Calculated properties

At the PET-OMAD-S+D3(BJ) (machine-learned potential) level, Li₂SiTe₃ [Imm2, #44] shows a ΔH_f of -0.44 eV per atom.
At the DFT (r2SCAN) level, Ca2RhAg [P4/mmm] shows a ΔH_f of -0.33 eV per atom.
At the DFT (PBEsol) level, perovskite KZnF3 [Pm-3m] shows a ΔH_f of -2.56 eV per atom.
In experiments on AlPt (P213), the formation enthalpy is -47.95 kcal/mol (298 K). According to DFT (r2SCAN), B20 AlPt has a ΔH_f of -1.11 eV per atom.
At the DFT (PBEsol) level, Zn₃Cd₃Se₂Te₄ [Pm, #6] shows a ΔH_f of -0.43 eV per atom.
When MoNa2O4 (Fd-3m) is measured, the formation enthalpy is -1468 kJ/mol (298.15 K, solution calorimetry). According to MS2, spinel MoNa₂O₄ has a ΔH_f of -2.09 eV per atom.
According to DFT (r2SCAN), LaPd2SnSb [P4/nmm] has a ΔH_f of -0.87 eV per atom.
According to hybrid DFT (HSE06), AlMn₅Pt₆ [C2/m, #12] (remark: not the ground state; doubtful: it includes the strain energy of another functional's geometry) has a ΔH_f of -0.64 eV per atom.
At the r2SCAN+rVV10 level, Bi₄Po₃Se₃ [Cm, #8] shows a ΔH_f of -0.32 eV per atom.
According to r2SCAN+U, NpEuO₃ [Pnma, #62] has a ΔH_f of -3.44 eV per atom.
At the r2SCAN+rVV10 level, HgAg₂GeTeSe₃ [P1, #1] shows a ΔH_f of -0.19 eV per atom.
According to DFT (r2SCAN), KInB₂F₈ [P3̄, #147] has a ΔH_f of -2.96 eV per atom.
According to rev-vdW-DF2, Zr₃S₅Te [P3m1, #156] (remark: doubtful: it includes the strain energy of another functional's geometry) has a ΔH_f of -1.57 eV per atom.
According to DFT (r2SCAN), Ca4Ir2Zn3 [C2/m] has a ΔH_f of -0.38 eV per atom.
In the lab, Co2VGa (Fm-3m) shows a formation enthalpy of -113.6 kJ/mol (powder, 298 K, high-temperature direct synthesis calorimetry). At the DFT-LDA level, Co2VGa [Fm-3m] shows a ΔH_f of -0.35 eV per atom.
According to MS-B86bl, NiIr₂W₃ [P4/mmm, #123] has a ΔH_f of -0.15 eV per atom.
According to DFT (r2SCAN), CuNa₂KO₂ [I4mm, #107] (spin polarization neglected) has a ΔH_f of -1.23 eV per atom.
Experiment gives MoSe2 (P63/mmc) a formation enthalpy of -234.2 kJ/mol (powder, 298.15 K, fluorine-combustion calorimetry). At the vdW-DF2 level, MoSe₂ [C2/m, #12] shows a ΔH_f of -0.49 eV per atom.
According to r2SCAN+D3(BJ), Bi₄LiSb₃O₁₄ [C2/c, #15] has a ΔH_f of -1.60 eV per atom.
Experiment gives ZnS (F-43m) a formation enthalpy of -206 kJ/mol, or -1.068 eV/atom (sphalerite, 298 K). At the rev-vdW-DF2 level, zinc-blende ZnS shows a ΔH_f of -0.86 eV per atom.
According to DFT (r2SCAN), MgZnSiAl₂ [I4mm, #107] has a ΔH_f of 0.01 eV per atom.
Experiment gives NdO (Fm-3m) a formation enthalpy of -574.3 kJ/mol (rocksalt, powder, high temperature oxide melt solution calorimetry). According to DFT (r2SCAN), NaCl-type NdO has a ΔH_f of -2.94 eV per atom.
According to optB86b-vdW, Rb₃O [P3̄m1, #164] has a ΔH_f of -0.73 eV per atom.
According to r2SCAN+U, NpSc₂NiO₈ [C2/m, #12] has a ΔH_f of -2.78 eV per atom.